compound & symmetry & case & method & remark & highest zone-center phonon [cm⁻¹] & measured \\
\hline
MgPb$_5$Se$_2$Te$_4$ & #156 & - & r²SCAN & without LO-TO splitting & 200 & - \\
beryllium aluminum chromium oxide (Be$_{18}$Al$_3$CrO$_{24}$) & #162 & - & r2SCAN+U & without LO-TO splitting & 1087 & - \\
Sc-Li-Al compound Sc$_3$LiAl$_2$ & #123 & - & GGA-PBEsol & without LO-TO splitting & 342 & - \\
nickel monosilicide & #59 & +1.12% shear strain between [001] and [010] & r²SCAN & without LO-TO splitting & 422 & NiSi (Pnma): highest zone-centre phonon = 398 cm⁻¹ (film, Raman scattering at room temperature) \\
As$_2$Ba$_4$BrH & #166 & -1.5% biaxial strain in the (0001) plane & r2SCAN+D4 & without LO-TO splitting & 667 & - \\
SrAl2O4 & C2 & - & r²SCAN & without LO-TO splitting & 923 & - \\
Na3Ca3AlSb4 & P63mc & - & r2SCAN+rVV10 & without LO-TO splitting & 322 & - \\
YAgS2 & Pmm2 & - & SevenNet-l3i5 (machine-learned potential) & without LO-TO splitting & 261 & - \\
CdMoF6 & R-3 & - & GGA-PBEsol & without LO-TO splitting & 614 & - \\
CN$_3$Ti$_4$ & #13 & - & GGA-PBEsol & without LO-TO splitting & 688 & - \\
CrB-type CaSi & Cmcm & -3% uniaxial strain along [100] & GGA-PBEsol & without LO-TO splitting & 380 & CaSi (Cmcm): highest zone-centre phonon = 355.9 cm⁻¹ (film, micro-Raman at room temperature) \\
Mo$_3$Se$_2$Te$_6$Ti & #156 & +1% uniaxial strain along [1-100] & r2SCAN+rVV10 & without LO-TO splitting & 323 & - \\
zirconium tungsten molybdate & #156 & - & r2SCAN+rVV10 & without LO-TO splitting & 1038 & - \\
Hg2Cd2Se3Te & Pm & +1.5% biaxial strain in the (100) plane & DFT-LDA & without LO-TO splitting & 191 & - \\
lithium indium telluride & #164 & - & HSE & without LO-TO splitting & 241 & - \\
rhombohedral boron nitride & - & +2% biaxial strain in the (0001) plane & rev-vdW-DF2 & without LO-TO splitting & 1236 & unstrained BN (rhombohedral, ABC stacking, R3m): highest zone-centre phonon = 1366 cm⁻¹ (powder, Raman spectroscopy) \\
ordered In$_{0.6}$Ga$_{0.2}$Al$_{0.2}$P & #8 & - & GGA-PBEsol & without LO-TO splitting & 419 & - \\
ilmenite zinc metastannate & - & +3% biaxial strain in the (0001) plane, other dimensions held & r²SCAN & without LO-TO splitting & 584 & - \\
silver tantalum sulfide (Ag$_3$TaS$_4$) & #31 & - & r²SCAN & without LO-TO splitting & 428 & - \\
Hf-Pd compound Hf$_2$Pd & #139 & - & PET-OMAD-S (machine-learned potential) & without LO-TO splitting & 167 & - \\
NdNi4Ag & F-43m, no. 216 & - & MACE-MPA-0 (machine-learned potential) & without LO-TO splitting & 245 & - \\
Rh-Co compound RhCo$_7$ & #225 & - & r²SCAN & without LO-TO splitting & 285 & - \\
hafnium gallium carbide (Hf$_2$GaC) & #160 & - & PET-OMAD-S (machine-learned potential) & without LO-TO splitting & 599 & - \\
Y-Zr-In-Ga compound YZrInGa & #216 & - & GGA-PBEsol & without LO-TO splitting & 171 & - \\